Computed values

crystal	space group	system	functional	remark	result	observed
Fm-3m Ag(100) on C2/m BiS2(10-1)	-	-	r2SCAN+rVV10	-	shortest distance across 2.54 Å; interface dipole -0.757 eV	-
AlRu<sub>3</sub>Y<sub>2</sub>	P6<sub>3</sub>/mmc	-	DFT (r2SCAN)	-	resistivity times mean free path along worst axis 19.8 ×10⁻¹⁶ Ω m²; spin polarisation of current -10 %	-
Cu3Si	Pm-3n	-	DFT (r2SCAN)	-	field gradient Vzz (Cu) -4.58 ×10²¹ V/m²; field gradient's asymmetry (Cu) 0.00; quadrupole coupling size (Cu) 24.4 MHz; highest NQR line (Cu) 12.2 MHz; field gradient Vzz (Si) 0.00 ×10²¹ V/m²	-
BiCsGeI<sub>6</sub>	P312	-	r2SCAN+rVV10 shifted to the HSE06 gap	-	refractive index at 589 nm (across c) 2.49; refractive index at 589 nm (along c) 2.39	-
Sn<sub>2</sub>InNaI<sub>6</sub>	R3	-	r2SCAN+rVV10	-	formation energy -0.66 eV per atom	-
HfSi2 on InAlP2(001)	-	-	DFT (r2SCAN)	-	interface energy -0.369 J/m²	-
Cd<sub>2</sub>Te<sub>3</sub>O<sub>8</sub>	C2	-	strained cells' stresses (r2SCAN)	-	longitudinal modulus, as AMSET was given it 47 GPa	-
olivine-type Mg<sub>2</sub>GeS<sub>4</sub>	-	-	DFT (r2SCAN)	-	field gradient Vzz (Ge) -2.01 ×10²¹ V/m²; field gradient's asymmetry (Ge) 0.44; quadrupole coupling size (Ge) 9.51 MHz; highest NQR line (Ge) 1.56 MHz	-
Pd(NO3)2	P21/c	electrons	HSE06 + spin-orbit coupling	The electrons are so heavy that they may hop rather than move in bands, which the calculation assumes	Seebeck coefficient at 900 K (doping 1e+18 per cm³) -854 μV/K; Seebeck coefficient at 900 K (doping 1e+19 per cm³) -656 μV/K; Seebeck coefficient at 900 K (doping 1e+20 per cm³) -458 μV/K; Seebeck coefficient at 900 K (doping 1e+21 per cm³) -256 μV/K	-
VFe6Al	P4/mmm	-	r2SCAN + spin-orbit coupling	-	orbital moments (spins along c, V) -0.024 μB; orbital moments (spins along a, V) -0.028 μB	-
O2PbPt	Pccm	-	r2SCAN+rVV10	-	net magnetic moment 0.00 μB per atom	-
Ho<sub>2</sub>SeS<sub>2</sub>	Immm	temperature: 300, mass of: Se, mass: 300.0	Boltzmann equation in r2SCAN, with Se's mass set to 300	-	mean lattice thermal conductivity at 300 K by the Boltzmann equation in r2SCAN, with one element's mass changed 6.19 W/(m K); lattice thermal conductivity in its best direction at 300 K by the Boltzmann equation in r2SCAN, with one element's mass changed 7.90 W/(m K); lattice thermal conductivity in its worst direction at 300 K by the Boltzmann equation in r2SCAN, with one element's mass changed 4.05 W/(m K); ratio of the best direction's lattice thermal conductivity to the worst's at 300 K by the Boltzmann equation in r2SCAN, with one element's mass changed 1.95; mean lattice thermal conductivity with one isotope of each element at 300 K by the Boltzmann equation in r2SCAN, with one element's mass changed 6.35 W/(m K); mean width of the phonons, as a share of their frequency, at 300 K by the Boltzmann equation in r2SCAN, with one element's mass changed 1.44 %	-
MgCu<sub>2</sub>SiTeSe<sub>3</sub>	Cm	phosphorus at the silicon position	r2SCAN with HSE06 band edges	-	zero phonon line (hole capture at charge 0) 0.92 eV; relaxation energy (hole capture at charge 0) 0.17 eV; mean phonon energy (hole capture at charge 0) 21 meV; lower bound on the Huang Rhys factor (hole capture at charge 0) 8.3; classical barrier to nonradiative capture (hole capture at charge 0) 0.80 eV; emission peak if radiative (hole capture at charge 0) 0.74 eV	-
Y<sub>2</sub>C<sub>3</sub>N<sub>6</sub>	C2/m	-	hybrid DFT (HSE06)	-	theoretical least direct gap 3.80 eV; theoretical band gap with spin-orbit coupling 3.61 eV; density 3.53 g/cm³; energy above competing phases 19 meV/atom	-
C<sub>10</sub>H<sub>5</sub>ClO<sub>3</sub>	P-1	-	r2SCAN+rVV10	-	volume 10.5 Å³ per atom	volume 10.95 Å³/atom (100 K, diffraction)
AgCuN<sub>2</sub>C<sub>2</sub>O<sub>2</sub>	C2/m	-	RPA@r2SCAN	-	formation energy 0.44 eV per atom	-
ScGdGe<sub>2</sub>O<sub>7</sub>	C2	-	hybrid DFT (HSE06)	-	theoretical band gap 5.78 eV	-
Ag<sub>2</sub>GeS<sub>3</sub>(010)	Cc	top layer Ag, then S	DFT (r2SCAN)	-	tensile surface stress averaged over directions 0.1 N/m	-
AlCo<sub>5</sub>O<sub>8</sub>	R-3m	temperature: 600 K	r2SCAN+U	-	median free path (heat carriers) 65 nm; median speed (heat carriers) 4.1 km/s; median lifetime (heat carriers) 14 ps	-
EuNaPO<sub>4</sub>	Cmcm	-	DFT (r2SCAN)	-	formation energy -2.77 eV per atom	-
Ba<sub>2</sub>SiS<sub>4</sub>	P2<sub>1</sub>/m	-	DFT-PBEsol	-	mean electronic relative permittivity 5.079; long-wavelength refractive index (mean over directions) 2.254	-
CrBaN<sub>3</sub>	P2<sub>1</sub>/m	-	DFT (r2SCAN)	-	elastic constant (C46) 1.3 GPa	-
CHKN2	P212121	(001) surface, ending in H (out of CNH) over N, KC, N, K, N, CN (out of CNH) and H	r2SCAN+rVV10	-	empty surface states below conduction bottom 0.28 eV; tensile surface stress averaged over directions 0.2 N/m	-
LaSr<sub>2</sub>N<sub>2</sub>	R-3m	-	vdW-DF-cx	-	theoretical band gap 0.00 eV	-